[N12-SX] CsPbCl2Br [No. 127]: calculated direct band gap = 2.910 eV; vs expt.: CsPbCl2Br (alloy, Pnma): band gap 2.88 eV